DFT results

Crystal, Space group, Functional, Remark, Result, measured
Cr1 O4 Ru1, I4₁md, r2SCAN+U, the magnetic order is undecided, saturation magnetization 0.00 T, -
La1 Mn1 O1 Sb1, P4/nmm, r2SCAN+rVV10, -, saturation magnetization 0.00 T, -
CaCrO3, Pnma, r2SCAN, -, saturation magnetization 0.00 T; FM stabilisation energy against the most favourable competing order -25 meV per magnetic atom, -
Cs1 F6 Ni2, Fd3̄m, r2SCAN+U, -, saturation magnetization 0.27 T; modulus of the electron spin polarization P(E_F) 100 %; FM stabilisation energy against the most favourable competing order 29.2 meV per magnetic atom, -
Ga1 Mo1 O3, R3̄, r2SCAN+U, -, saturation magnetization 0.00 T, -
pyrite-type nickel diselenide, Pa3̄, r2SCAN, -, saturation magnetization 0.00 T; FM stabilisation energy against the most favourable competing order -122 meV per magnetic atom, -
silver chromium diselenide (AgCrSe₂), R3m, PBE, -, saturation magnetization 0.00 T; FM stabilisation energy against the most favourable competing order -1 meV per magnetic atom, "saturation moment per atom 0.7 μB (hexagonal delafossite-type, polar R3m, single crystal, in a saturating field, pulsed-field magnetization)"
orthorhombic EuCoO₃, -, r2SCAN, -, saturation magnetization 1.33 T; modulus of the electron spin polarization P(E_F) 92 %; FM stabilisation energy against the most favourable competing order 5 meV per magnetic atom, -
copper ferrite (CuFe₂O₄), Cm, r2SCAN, -, saturation magnetization 0.46 T; modulus of the electron spin polarization P(E_F) 23 %; FM stabilisation energy against the most favourable competing order -182 meV per magnetic atom, CuFe2O4 (inverse spinel): saturation magnetisation 0.17 T
O6 Re1 Sr2 Ti1, Fm3̄m, r2SCAN, -, saturation magnetization 0.00 T; modulus of the electron spin polarization P(E_F) 0.0 %, -